Simulation summary

HISS gives CaScCu2Ga2 [P-3m1, trigonal] an elastic modulus C33 of 105.2 GPa, an elastic modulus C44 of 32.49 GPa, a Poisson's ratio (Voigt–Reuss–Hill average) of 0.209, a polycrystalline P-wave velocity of 5.064 km/s, a speed of sound (shear waves, polycrystal) of 3.073 km/s and a θ_D from elastic constants of 379.8 K. GGA-PBEsol gives SrCuSeF [P4/nmm] an elastic modulus C33 of 85.16 GPa, an elastic modulus C44 of 30.38 GPa, a Poisson's ratio (Voigt–Reuss–Hill average) of 0.306, a polycrystalline P-wave velocity of 4.290 km/s, a speed of sound (shear waves, polycrystal) of 2.267 km/s and a θ_D from elastic constants of 289.8 K. r2SCAN+D3 gives hexagonal indium mononitride an elastic modulus C33 of 230 GPa, an elastic modulus C44 of 50.5 GPa and an elastic modulus C66 of 56.3 GPa. Experiment gives InN (P63mc) a C33 of 265 GPa (film, grazing-incidence inelastic x-ray scattering), a C44 of 55 GPa (film, grazing-incidence inelastic x-ray scattering) and a C66 of 58 GPa (film, grazing-incidence inelastic x-ray scattering). optB88-vdW predicts that parascandolaite (potassium trifluoromagnesate) has an elastic modulus C33 of 139 GPa, an elastic modulus C44 of 47.8 GPa and an elastic modulus C66 of 47.8 GPa. Experimentally, it has a C44 of 49.83 GPa. r2SCAN+rVV10 gives PbAlO(BO3) [Pnma] an elastic modulus C33 of 162 GPa, an elastic modulus C44 of 98.0 GPa and an elastic modulus C66 of 63.4 GPa. rVV10 gives Zr3S3Se2Te [P3m1, trigonal] an elastic modulus C33 of 43.41 GPa, an elastic modulus C44 of 10.25 GPa and a Poisson's ratio (Voigt–Reuss–Hill average) of 0.249. PBE+D3 gives B1 barium monoselenide an elastic modulus C33 of 92.4 GPa, an elastic modulus C44 of 14.8 GPa and an elastic modulus C66 of 14.8 GPa. GGA-PBEsol predicts that TaNbCSn [P-3m1, trigonal] has an elastic modulus C33 of 288.1 GPa, an elastic modulus C44 of 111.7 GPa, a Poisson's ratio (Voigt–Reuss–Hill average) of 0.287, a polycrystalline P-wave velocity of 5.306 km/s, a speed of sound (shear waves, polycrystal) of 2.900 km/s and a θ_D from elastic constants of 386.4 K. r2SCAN+rVV10 gives Zr3S2Te4 [P3m1, trigonal] an elastic modulus C33 of 35.01 GPa, an elastic modulus C44 of 11.33 GPa and a Poisson's ratio (Voigt–Reuss–Hill average) of 0.223. GGA-PBEsol predicts that ScC3O6H3 [R3m, rhombohedral] has an elastic modulus C33 of 126.0 GPa, an elastic modulus C44 of 32.29 GPa, a Poisson's ratio (Voigt–Reuss–Hill average) of 0.323, a polycrystalline P-wave velocity of 7.158 km/s, a speed of sound (shear waves, polycrystal) of 3.661 km/s and a θ_D from elastic constants of 598.7 K. GGA-PBEsol gives Sc4AsTe4 [I4/m, tetragonal] an elastic modulus C33 of 142.6 GPa, an elastic modulus C44 of 23.45 GPa, a largest normal-mode wavenumber at the simulation cell's Brillouin-zone center of 240.2 cm^-1, a Poisson's ratio (Voigt–Reuss–Hill average) of 0.233, a polycrystalline P-wave velocity of 4.299 km/s and a speed of sound (shear waves, polycrystal) of 2.537 km/s. BEEF-vdW gives RbLiGeF6 [P312, trigonal] an elastic modulus C33 of 40.78 GPa, an elastic modulus C44 of 13.04 GPa, a Poisson's ratio (Voigt–Reuss–Hill average) of 0.303, a polycrystalline P-wave velocity of 3.739 km/s, a speed of sound (shear waves, polycrystal) of 1.987 km/s and a θ_D from elastic constants of 259.8 K.